{"formula": "Hg3ZnSe4", "sg": "R3m", "xc": "r2SCAN meta-GGA", "volume per atom [Å^3/atom]": 27.8}
{"formula": "CsCuPSe3", "sg": "P2_1/c", "xc": "r2SCAN meta-GGA", "heat of formation [eV per atom]": -0.64}
{"formula": "Na3WO4Cl", "sg": "P4/nmm", "xc": "rVV10", "volume per atom [Å^3/atom]": 16.6, "expt.": "volume 16.83 Å³/atom (293 K, diffraction)"}
{"formula": "Si", "case": "platinum-bismuth pair (Pt_Si–Bi_Si)", "xc": "r2SCAN meta-GGA", "binding energy Eb for Bi_Si (q = +1) + Pt_Si (q = 0) → (Bi_Si–Pt_Si) (q = +1) (positive means attraction) [eV]": 0.08, "binding energy Eb for Bi_Si (q = +1) + Pt_Si (q = -1) → (Bi_Si–Pt_Si) (q = 0) (positive means attraction) [eV]": 0.40}
{"formula": "Ta2IrSe6", "sg": "C2/m", "xc": "r2SCAN+rVV10", "avg. Bader charge (Ir) [e]": 0.08, "avg. Bader charge (Ta) [e]": 1.83, "avg. Bader charge (Se) [e]": -0.62}
{"formula": "Rb2Sn3Br8", "sg": "C2/m", "xc": "HSE06 hybrid DFT", "theoretical min. direct gap [eV]": 3.38, "theoretical band gap including spin-orbit coupling [eV]": 3.21, "theoretical SOC-corrected minimum direct gap [eV]": 3.32}
{"formula": "LaPdPtIn", "sg": "P6_3mc", "xc": "r2SCAN meta-GGA", "remark": "metallic, and in good metals electrons carry most of the heat", "B/G": 2.92, "longitudinal sound velocity [km/s]": 3.71, "speed of sound (transverse waves) [km/s]": 1.80, "average elastic wave velocity vm [km/s]": 2.02, "TD [K]": 214, "minimum lattice contribution to the thermal conductivity [W/(m K)]": 0.52}
{"formula": "Sc2CH2", "sg": "P-3m1", "xc": "r2SCAN meta-GGA", "EFG tensor eigenvalue Vzz for Sc [×10²¹ V/m²]": 0.66, "Sc quadrupolar asymmetry parameter ηQ": 0.00, "modulus of the scandium nuclear quadrupole coupling e²Qq/h [MHz]": 3.51, "highest Sc NQR frequency [MHz]": 0.752, "EFG tensor eigenvalue Vzz for C [×10²¹ V/m²]": 0.65, "C quadrupolar asymmetry parameter ηQ": 0.00}
{"formula": "Rh6CuZn", "sg": "C2/m", "xc": "r2SCAN meta-GGA", "nearest-neighbour bond length d(Rh–Cu) [angstrom]": 2.65, "first-neighbor distance r(Rh–Rh) [angstrom]": 2.65, "nearest-neighbour bond length d(Rh–Zn) [angstrom]": 2.67}
{"formula": "famatinite (Cu3SbS4)", "case": "(0 0 1) surface plane, terminated by half a layer of Cu over 2 S", "xc": "r2SCAN meta-GGA", "E_surf [J m-2]": 0.44}
{"formula": "Cr4Co8Al3Ge", "sg": "R-3m", "xc": "r2SCAN meta-GGA", "heat of formation [eV per atom]": -0.18}
{"formula": "TiSiO4(1 0 0)", "sg": "P-42_1m", "case": "d_slab = 6.6 Å", "xc": "HSE12", "theoretical minimum vertical band gap [eV]": 4.577}
{"formula": "SrAu2Sb", "sg": "Cmcm", "xc": "r2SCAN meta-GGA", "optical absorption per unit volume of a small spherical particle in water between 400 and 700 nm [μm²/μm³]": 14, "optical absorption per unit volume of a small spherical particle in water between 700 and 1350 nm [μm²/μm³]": 6.4}
{"formula": "In2Ga2AsP2Sb", "sg": "P2", "xc": "HSE06 hybrid DFT", "theoretical minimum vertical band gap [eV]": 0.613}
{"formula": "AlTe", "sg": "Fm-3m", "xc": "DFT (PBEsol)", "heat of formation [eV per atom]": -0.22}
{"formula": "Gd2NBr2", "sg": "P-3m1", "xc": "HSE06 hybrid DFT", "theoretical VBM–CBM gap [eV]": 0.00}